{"formula": "Sr4PBr5", "sg": "C2/m", "case": "at 300 K", "xc": "r²SCAN+rVV10", "lattice thermal conductivity (kL) [W m⁻¹ K⁻¹]": 1.2, "lattice contribution to thermal conductivity in the isotopically pure limit [W m⁻¹ K⁻¹]": 1.2, "phonon thermal conductivity κph in grains of size 100 nm [W m⁻¹ K⁻¹]": 0.97, "thermal diffusivity due to phonons [mm²/s]": 1.0, "volumetric specific heat at constant volume [MJ/(m³ K)]": 1.16, "specific-heat-weighted anharmonic phonon linewidth in percent of frequency": 2.5}
{"formula": "ordered HfTe0.25Se0.75", "sg": "Cc", "case": "Cc-type order, 50% pairs of dissimilar atoms", "xc": "DFT-HSE06", "remark": "doubtful: it includes the strain energy of another functional's geometry", "relative energy vs. C2 ordering [meV/atom]": -4.042}
{"formula": "film of rhombohedral NaYS2(10-14) on cubic Si(110), lattice match 2", "xc": "r²SCAN+rVV10", "work of separation per unit area [J/m2]": 0.770, "minimum atom–atom distance between film and substrate [Å]": 2.29, "interfacial dipole energy [eV]": -1.82}
{"formula": "AcY2S4", "sg": "Cmcm", "xc": "DFT-r2SCAN", "σ_abs/V for a small spherical nanoparticle in water at λ = 400–700 nm [μm²/μm³]": 3.6, "σ_abs/V for a small spherical nanoparticle in water at λ = 700–1350 nm [μm²/μm³]": 18}
{"formula": "V4Cr", "sg": "R-3m", "xc": "MACE-MPA-0 (machine-learned potential)", "ΔEf [eV per atom]": 0.0}
{"formula": "ZrSi2O6", "sg": "C2/c", "case": "Al on Zr's site, in the growth that favours it most", "xc": "r²SCAN with HSE06 band edges", "defect formation energy at the valence band maximum (q = +2) [eV]": 2.63, "defect formation energy at the valence band maximum (q = +1) [eV]": 2.16, "defect formation energy at the valence band maximum (q = 0) [eV]": 2.14, "defect formation energy at the valence band maximum (q = -1) [eV]": 3.67}
{"formula": "Ru5Rh", "sg": "C2/m", "case": "neutral Ru vacancy (site 3 of 5), 36-atom cell", "xc": "DFT-PBEsol", "average DOS within approximately ±0.4 eV of the Fermi level [states/eV per atom]": 0.914}
{"formula": "2H-MoSe2", "sg": "P63/mmc", "experiment": "smallest direct gap = 1.47 eV (single crystal, optical absorption), band gap = 1.1 eV (indirect)", "xc": "GW (G₀W₀@r²SCAN)", "calculated smallest direct gap [eV]": 1.76, "spectral weight of the quasiparticle peak at the VBM": 0.74, "renormalisation factor Z at the conduction-band minimum": 0.75, "calculated Eg (with SOC) [eV]": 1.27, "calculated smallest direct gap including spin–orbit coupling (SOC) [eV]": 1.71}
{"formula": "Pt3Mg", "sg": "I4/mmm", "xc": "DFT-r2SCAN", "ε2^inter(3 eV)": 14, "ε2^inter(5 eV)": 5.4}
{"formula": "Fe3Rh4In", "sg": "I4/mmm", "xc": "r²SCAN+DMFT at 600 K with a fixed double counting, paramagnetic", "DMFT bandgap Eg in the PM phase [eV]": 0.0, "largest DMFT instantaneous on-site magnetic moment (z component) [μB]": 3.05, "maximum persistent local magnetic moment along one axis in the paramagnetic state (DMFT) [μB]": 2.90}
{"formula": "C23H18Ag2N12", "sg": "P1", "xc": "r²SCAN+rVV10", "ΔEf [eV per atom]": 0.1}
{"formula": "Rb3MoO4", "sg": "Pmn21", "xc": "r²SCAN+U+rVV10 shifted to the HSE06 gap", "static refractive index n(0)": 1.81, "clamped-ion dielectric permittivity ε(∞)": 3.26, "589 nm refractive index": 1.89, "Δn (long-wavelength limit)": 0.029, "double refraction for 589 nm light": 0.014, "direct absorption onset at α = 1 μm⁻¹ [eV]": 2.07}